Calculations on rhombohedral Mg2Be2Se3Te (R3m) (+1% uniaxial strain along [1-100]) with DFT-LDA yield an average volume per atom of 22.3 Å3/atom.

With r²SCAN+rVV10, we obtain for Th4GeAsS2 (P2/m) an average volume per atom of 25.4 Å3/atom.

With PET-MAD-S 1.6 (machine-learned potential), we obtain for GaMo2C MAX phase (P6_3/mmc) an average volume per atom of 13.3 Å3/atom.

Calculations on orthorhombic Sc8AsPBi6 (Immm) (-1% biaxial strain in the (100) plane) with SevenNet-l3i5 (machine-learned potential) yield an average volume per atom of 25.4 Å3/atom.

With r²SCAN+D3(BJ), we obtain for orthorhombic fluorine (F) (Cmce) (at 6 GPa) an average volume per atom of 10.5 Å3/atom.

With r2SCAN meta-GGA, we obtain for tetragonal tungsten(VI) oxide (P4/ncc) (-2% biaxial strain in the (001) plane) an average volume per atom of 13.1 Å3/atom. Measurements on unstrained WO3 (P4/ncc) find a volume of 13.74 Å³/atom (diffraction).

With SevenNet-0 (machine-learned potential), we obtain for scheelite-type CaMoO4 (I41/a) (+2% biaxial strain in the (001) plane) an average volume per atom of 13.9 Å3/atom. In the lab, unstrained CaMoO4 (I41/a) shows a volume of 12.99 Å³/atom (298 K, diffraction).

With r2SCAN meta-GGA, we obtain for monoclinic BiRbFr2F6 (P2_1/c) an average volume per atom of 23.8 Å3/atom.

With r2SCAN meta-GGA, we obtain for tetragonal Sn2ZnEr (P4/nmm) an average volume per atom of 22.7 Å3/atom.

With r2SCAN meta-GGA, we obtain for orthorhombic Al2GeS4 (Cccm) an average volume per atom of 20.9 Å3/atom.

With DFT (PBEsol), we obtain for tetragonal EuAs2O4I (P4/mmm) an average volume per atom of 15.6 Å3/atom.

Calculations on Zr4CuAu (P4/mmm) with r2SCAN meta-GGA yield an average volume per atom of 20.2 Å3/atom.

With r²SCAN+rVV10, we obtain for tetragonal HgLiCsTe2 (I-4m2) an average volume per atom of 33.1 Å3/atom.

With r2SCAN meta-GGA, we obtain for triclinic In2Au13 (P-1) an average volume per atom of 18.8 Å3/atom.

With r2SCAN meta-GGA, we obtain for orthorhombic Ba2Ge3 (Cmcm) an average volume per atom of 30.1 Å3/atom.

Calculations on Pb4SnSe5 (R-3m) (at 1.5 GPa) with GFN1-xTB (tight binding) yield an average volume per atom of 24.8 Å3/atom.

Calculations on triclinic C17H12Cl5N4Re (P-1) with r²SCAN+rVV10 yield an average volume per atom of 12.5 Å3/atom.

Calculations on tetragonal Mg2NaRbAs2 (P4mm) with DFT-LDA yield an average volume per atom of 25.1 Å3/atom.

Calculations on orthorhombic In3Al3P2N3Sb (Pmm2) with r2SCAN meta-GGA yield an average volume per atom of 18.3 Å3/atom.

With r2SCAN meta-GGA, we obtain for tetragonal Ti7PtO16 (P-42m) an average volume per atom of 11.5 Å3/atom.

Calculations on tetragonal RhPtW6 (P4/mmm) (-1% uniaxial strain along [001]) with r2SCAN meta-GGA yield an average volume per atom of 15.5 Å3/atom.

With SG4, we obtain for antiperovskite Li3SeH (+1% biaxial strain in the (111) plane) an average volume per atom of 12.0 Å3/atom.

With PET-OMat-S (machine-learned potential), we obtain for monoclinic In3Al3Ga4P4Sb6 (Cm) (at 6 GPa) an average volume per atom of 25.3 Å3/atom.

Calculations on Ba2PtSb3 (Fmmm) with r²SCAN+rVV10 yield an average volume per atom of 32.6 Å3/atom.

With DFT (PBEsol), we obtain for orthorhombic CoRh2Mo (Pmm2) an average volume per atom of 13.0 Å3/atom.

With DFT (PBEsol), we obtain for orthorhombic MoTiHf4 (Amm2) (at 4 GPa) an average volume per atom of 19.0 Å3/atom.

With r2SCAN meta-GGA, we obtain for trigonal IrBaNaF6 (P312) an average volume per atom of 16.9 Å3/atom.

Calculations on Ag5Zn (R-3c) with r2SCAN meta-GGA yield an average volume per atom of 16.7 Å3/atom.

Calculations on tetragonal Ga2PdIrSr (P4/nmm) with r2SCAN meta-GGA yield an average volume per atom of 19.4 Å3/atom.

With r²SCAN+rVV10, we obtain for orthorhombic La3Li4Sb4 (Immm) an average volume per atom of 25.4 Å3/atom.

With r²SCAN+rVV10, we obtain for layered lithium niobite an average volume per atom of 9.4 Å3/atom. Experimentally, LiNbO2 (P63/mmc) has a volume of 9.66 Å³/atom (diffraction).

With HSE06 hybrid DFT, we obtain for Ba3V2O8 (R-3m) an average volume per atom of 15.9 Å3/atom. Measurements on it find a volume of 15.88 Å³/atom (diffraction).